When BAsO₃ (R3) is calculated with r²SCAN, the energy above competing phases is 32 meV/atom.
As measured, CrS (C2/c) has an ordered moment of 3.4 μB (monoclinic, for Cr, neutron diffraction). When monoclinic chromium(II) sulfide is calculated with r²SCAN+rVV10, the largest atomic moment is 3.28 μB, the magnetisation is 0.00 T and the lead of parallel spins over the best other order is -105 meV per magnetic atom.
We ran HSE06 on CsK3O2 (P-3m1) and found that its calculated least direct gap is 2.29 eV, its density is 2.87 g/cm³ and its energy above competing phases is 29 meV/atom.
We ran r²SCAN+U on lithium copper oxide (LiCuO₂) (C2/m) (NM calculation) and found that its formation energy is -1.3 eV per atom.
When the (112̄0) surface plane of Tl₃Br₂I (P6̄m2) (9.1 Å thick film) is calculated with PET-MAD-S 1.6 (machine-learned potential), the surface energy is 0.1 J/m².
We ran PBE on intermetallic NaCd₄Bi₃ (R3̄m) and found that its magnetic moment is 0.0 μB per atom.
Experimentally, Cu2O (Pn-3m) has a band gap of 2.17 eV (cuprite, single crystal, 1.2 K, optical absorption). We ran GW (G₀W₀@PBE) on Cu2O (Pn-3m) and found that its calculated smallest direct gap is 1.325 eV.
When lithium vanadium nitride (LiVN₂) (R3̄m) is calculated with r²SCAN+rVV10, the density is 4.12 g/cm³, the energy above competing phases is 86 meV/atom and the cohesive energy is 5.02 eV/atom.